compound & symmetry & system & functional & average volume per atom [A^3/atom] & measured \\
\hline
Ni3PtGe4 & Pm & - & r2SCAN & 14.1 & - \\
tetragonal AcCdGa$_{3}$ & I-4m2, #119 & - & r2SCAN & 22.6 & - \\
tetragonal BaTiPt & P4/nmm, #129 & - & r2SCAN & 26.5 & - \\
trigonal BaMgAg$_{2}$In$_{2}$ & P-3m1, #164 & - & PET-MAD-S 1.6 (machine-learned potential) & 26.4 & - \\
orthorhombic Si$_{2}$CGe & Pmm2, #25 & -0.75% uniaxial strain along [010] & GFN1-xTB (tight binding) & 16.9 & - \\
Na2NpF8 & I4/mmm & - & r2SCAN & 14.3 & - \\
NbMn2 & P63/mmc & - & optB86b-vdW & 12.9 & - \\
monoclinic Bi$_{2}$WO$_{7}$ & Cm, #8 & - & r²SCAN+rVV10 & 13.8 & - \\
NaYRuH6 & F-43m & - & PBE0 & 9.4 & - \\
monoclinic YSn$_{2}$TaN$_{4}$ & C2/m, #12 & - & r²SCAN+rVV10 & 16.9 & - \\
HfTiAsSb & P63mc & - & HSE06 & 21.0 & - \\
monoclinic CsZr$_{10}$O$_{4}$N$_{8}$ & P2$_{1}$/m, #11 & - & r2SCAN & 14.0 & - \\
tetragonal Hf$_{5}$NbFe$_{4}$ & P4/mmm, #123 & - & r2SCAN & 16.4 & - \\
Ni & Fm-3m & - & SevenNet-l3i5 (machine-learned potential) & 10.8 & volume 10.94 Å³/atom (293 K, diffraction) \\
tetragonal VMoO$_{5}$ & P4/n, #85 & - & r²SCAN+D4 & 13.2 & volume 13.30 Å³/atom (diffraction) \\
rhombohedral Y$_{2}$Rh$_{3}$Zn & R-3m, #166 & - & r2SCAN & 17.6 & - \\
Ba2BiInTe5 & Cmc21 & - & r²SCAN+rVV10 & 36.8 & - \\
BePo & F-43m & - & HSE06+D3 & 23.6 & - \\
tetragonal Ti$_{4}$Fe$_{2}$IrRh & P4/nmm, #129 & 2 + 2 superlattice & PBEsol & 13.6 & - \\
Al2GaInP4 & Amm2 & +0.5% (001) biaxial strain & r2SCAN & 21.8 & - \\
NiAs-type PtPb & - & - & r2SCAN & 22.3 & volume 21.49 Å³/atom (diffraction) \\
tetragonal Ba$_{2}$HfS$_{4}$ & I4/mmm, #139 & - & PBEsol & 26.6 & - \\
orthorhombic BaCdF$_{4}$ & Cmc2$_{1}$, #36 & - & r2SCAN & 17.1 & - \\
trigonal Sb$_{2}$Se$_{3}$ & P-3m1, #164 & - & r²SCAN+rVV10 & 27.6 & Sb2Se3 (Pnma): volume 27.09 Å³/atom (diffraction) \\
NiSi2Sb & P3m1 & - & r²SCAN+rVV10 & 17.7 & - \\
cubic HfFe$_{4}$Pt & F-43m, #216 & - & r2SCAN & 13.6 & - \\
TiO$_{2}$-II & Pbcn, #60 & -1.5% biaxial strain in the (001) plane & MACE-MPA-0 (machine-learned potential) & 10.4 & unstrained TiO2 (P42/mnm): volume 10.40 Å³/atom (diffraction) \\
marcasite-type MnSb$_{2}$ & - & - & r2SCAN & 24.1 & - \\
trigonal TlTaO$_{3}$ & P-31c, #163 & - & r²SCAN+rVV10 & 16.8 & - \\
orthorhombic Co$_{4}$NiPt$_{3}$ & Immm, #71 & - & r2SCAN & 12.7 & - \\
Mg5Zn4Sn & P4/mmm & - & r2SCAN & 18.6 & - \\
orthorhombic Zn$_{4}$Si$_{2}$O$_{7}$(OH)$_{2}$·H$_{2}$O & Imm2, #44 & - & r²SCANh & 11.4 & volume 11.48 Å³/atom (diffraction) \\